Calculated properties

Within DFT-HSE06, a substitutional palladium impurity at the cobalt site in tetragonal BCaCo₂P (I4mm) (on 1 of 10 sublattice sites) is found to have a DOS near EF (about ±0.4 eV) of 0.223 states/eV per atom.

cubic Dy₄Ga₁₂Pd (Im3̄m) was studied in DFT-r2SCAN, where its intensity reflection coefficient at 450 nm equals 65 %, its intensity reflection coefficient at 550 nm equals 61 %, its intensity reflection coefficient at 633 nm equals 62 % and its intensity reflection coefficient at 650 nm equals 62 %.

tetragonal AgNiTi₂ (P4mm) was studied in DFT-PBEsol, where its bulk elastic modulus equals 144 GPa.

CaPtGa (Pnma) (no spin) was studied in DFT-r2SCAN, where its mean atomic volume equals 20 Å³/atom. In experiments on CaPtGa (Pnma), the volume is 20.14 Å³/atom (diffraction).

The (100) surface of TlSe-type InGaTe2 (I4/mcm) (12.4 Å film) was studied in DFT-HSE06 (remark: doubtful: it includes the strain energy of another functional's geometry), where its specific surface energy equals 0.1 J m⁻².

the monoclinic GaPS₂Se₂(101̄) surface (C2) was studied in DFT-r2SCAN, where its surface ionization potential (IP) equals 6.3 eV.

Within r2SCAN+rVV10, P21/c MoO2(10-1) on P-4m2 AlInP2(100) [zincblende (110)] is found to have a minimum atom–atom distance between film and substrate of 1.67 angstrom and an interfacial dipole of -0.27 eV.

A substitutional nitrogen impurity at the oxygen site in monoclinic C₁₆H₆O₈Pb₂ (C2/m) (crystallographic position 8j, x/a = 0.2, y/b = 0.19, z/c = 0.79) was studied in r2SCAN+rVV10 with HSE06 band edges, where its acceptor ionization energy (0/-) equals 1.44 eV and its E_CBM - E(0/-) equals 1.81 eV.